Computed values

[B3LYP] CsCl-type TmCd: C33 = 81.0 GPa, C44 = 45.8 GPa, C66 = 45.8 GPa
[revPBE] monoclinic ZrO2 in P21/c: C33 = 259 GPa, C44 = 64.3 GPa, C66 = 107 GPa
[r2SCAN] trigonal Mg2TaSe3 in P-3m1: C33 = 138.1 GPa, C44 = 60.42 GPa, VRH Poisson's ratio = 0.280, polycrystalline longitudinal sound velocity = 4.686 km s⁻¹, isotropic aggregate VS = 2.589 km s⁻¹, θD^el = 320.3 K
[PBEsol] tetragonal AgZn2AlS4 in I-42m: C33 = 99.23 GPa, C44 = 37.98 GPa, VRH Poisson's ratio = 0.339, polycrystalline longitudinal sound velocity = 5.282 km s⁻¹, isotropic aggregate VS = 2.608 km s⁻¹, θD^el = 321.4 K
[optB88-vdW] bcc V: C33 = 266 GPa
[PBEsol] HfNb2C3 in P-3m1: C33 = 534.6 GPa, C44 = 239.9 GPa, directionally averaged bare plasma frequency = 5.418 eV, ħω_p,ab = 5.566 eV, intraband plasma energy for polarisation parallel to the c axis = 5.108 eV, (ρλ)_avg over directions = 11.70 10⁻¹⁶ Ω m²
[PBEsol] trigonal Y3ScC2Te2 in P3m1: C33 = 183.6 GPa, C44 = 71.35 GPa, VRH Poisson's ratio = 0.245, polycrystalline longitudinal sound velocity = 5.430 km s⁻¹, isotropic aggregate VS = 3.154 km s⁻¹, θD^el = 380.1 K
[LDA] Tl in P63/mmc: C33 = 67.3 GPa, C44 = 9.3 GPa, C66 = 3.6 GPa [experiment: C33 = 52.8 GPa (single crystal, 300 K, ultrasonic pulse-echo), C44 = 7.26 GPa (single crystal, 300 K, ultrasonic pulse-echo), C66 = 2.7 GPa (hcp, 300 K)]
[PBEsol] trigonal TaNbInB in P-3m1, on the lattice of TaNbInC: C33 = 327.7 GPa, C44 = 131.1 GPa, VRH Poisson's ratio = 0.263, polycrystalline longitudinal sound velocity = 5.678 km s⁻¹, isotropic aggregate VS = 3.219 km s⁻¹, θD^el = 428.5 K
[HSE06+D3] dimorphite (As4S3): C33 = 20.5 GPa, C44 = 11.3 GPa, C66 = 9.6 GPa
[MS2] MnSiO3 clinopyroxene: C33 = 257 GPa, C44 = 56.5 GPa, C66 = 44.9 GPa
[B3LYP] pyrochlore Yb2Ti2O7: C33 = 367 GPa, C44 = 98.8 GPa, C66 = 98.8 GPa
[rVV10] tetragonal Fe2As in P4/nmm: C33 = 286 GPa, C44 = 22.8 GPa, C66 = 39.6 GPa
[HSE06] rhombohedral InSnSb2 in R-3m: C33 = 77.93 GPa, C44 = 34.55 GPa, VRH Poisson's ratio = 0.319, polycrystalline longitudinal sound velocity = 3.570 km s⁻¹, isotropic aggregate VS = 1.839 km s⁻¹, θD^el = 201.3 K
[LDA] tetragonal BaPbTe2 in P4/mmm: C33 = 99.91 GPa, C44 = 8.30 GPa, VRH Poisson's ratio = 0.292, polycrystalline longitudinal sound velocity = 3.128 km s⁻¹, isotropic aggregate VS = 1.697 km s⁻¹, θD^el = 169.5 K
[PBEsol] γ-TiAl in P4/mmm: C33 = 176.1 GPa, C44 = 120.5 GPa, VRH Poisson's ratio = 0.250, polycrystalline longitudinal sound velocity = 7.417 km s⁻¹, isotropic aggregate VS = 4.281 km s⁻¹, θD^el = 564.1 K [experiment: TiAl (γ, P4/mmm): Poisson's ratio = 0.238]
[r2SCAN] tetragonal Cr7Al in I4/mmm (remark: doubtful: the cells may be in different spin or electronic states, so their differences needn't come from the stated change): C33 = 388.9 GPa, C44 = 112.0 GPa
[revTPSS] cubic CeOs4P12 in Im-3: C33 = 360 GPa, C44 = 119 GPa, C66 = 119 GPa
[r2SCAN0] hexagonal close-packed Tm (remark: perhaps far from converged in the k-mesh): C33 = 121 GPa, C44 = 39.7 GPa, C66 = 35.7 GPa [experiment: C33 = 81.5 GPa (ultrasonic velocities at room temperature), C44 = 28.2 GPa (ultrasonic velocities at room temperature)]
[revPBE] CrVO4-type InVO4: C33 = 124 GPa, C44 = 41.0 GPa, C66 = 34.1 GPa
[LAK] cubic CaB6 in Pm-3m: C33 = 459 GPa, C44 = 45.0 GPa, C66 = 45.0 GPa
[HISS] trigonal Rh2In2Sn in P-3m1: C33 = 240.8 GPa, C44 = 61.65 GPa, VRH Poisson's ratio = 0.319, polycrystalline longitudinal sound velocity = 4.807 km s⁻¹, isotropic aggregate VS = 2.480 km s⁻¹, θD^el = 311.4 K
[PBE+D3] CsCl-type LaAg: C33 = 65.5 GPa, C44 = 25.3 GPa, C66 = 25.3 GPa [experiment: C44 = 20.9 GPa (270 K, elastic constant measurement)]
[LDA] rhombohedral Cs3Rb2AuBi2 in R-3m: C33 = 42.01 GPa, C44 = 3.38 GPa, VRH Poisson's ratio = 0.340, polycrystalline longitudinal sound velocity = 2.208 km s⁻¹, isotropic aggregate VS = 1.086 km s⁻¹, θD^el = 106.1 K
[PBEsol] hexagonal Eu2Zn2GeSn in P-6m2: C33 = 43.37 GPa, C44 = 50.90 GPa, largest local magnetic moment (spin contribution) = 6.799 Bohr magnetons, VRH Poisson's ratio = 0.207, polycrystalline longitudinal sound velocity = 3.630 km s⁻¹, isotropic aggregate VS = 2.207 km s⁻¹
[r2SCAN] rhombohedral BaB2GeO6 in R-3: C33 = 117.2 GPa, C44 = 36.35 GPa, VRH Poisson's ratio = 0.310, polycrystalline longitudinal sound velocity = 6.471 km s⁻¹, isotropic aggregate VS = 3.395 km s⁻¹, θD^el = 497.3 K
[r2SCAN] Ti4InO3 in P63/mmc, on the lattice of Ti4InN3: C33 = 281.7 GPa, C44 = 124.3 GPa, VRH Poisson's ratio = 0.310, polycrystalline longitudinal sound velocity = 6.965 km s⁻¹, isotropic aggregate VS = 3.654 km s⁻¹, θD^el = 533.5 K
[PBEsol] FeCuP in P4/nmm: C33 = 364.7 GPa, C44 = 18.95 GPa, VRH Poisson's ratio = 0.374
[rVV10] 1T-HfTe2 in P-3m1: C33 = 41.04 GPa, C44 = 14.15 GPa, VRH Poisson's ratio = 0.226
[HSE06] Ta2Ni2AlIn in P-4m2: C33 = 304.8 GPa, C44 = 86.94 GPa, VRH Poisson's ratio = 0.265, polycrystalline longitudinal sound velocity = 5.311 km s⁻¹, isotropic aggregate VS = 3.003 km s⁻¹, θD^el = 390.4 K
[PBEsol] rhombohedral Ir2CoAl4 in R-3m: C33 = 278.1 GPa, C44 = 63.65 GPa, VRH Poisson's ratio = 0.319, polycrystalline longitudinal sound velocity = 5.556 km s⁻¹, isotropic aggregate VS = 2.866 km s⁻¹, θD^el = 394.4 K
[PBEsol] hexagonal Ru5Cu3 in P-6m2: C33 = 419.1 GPa, C44 = 91.78 GPa, VRH Poisson's ratio = 0.293, polycrystalline longitudinal sound velocity = 6.085 km s⁻¹, isotropic aggregate VS = 3.295 km s⁻¹, θD^el = 467.9 K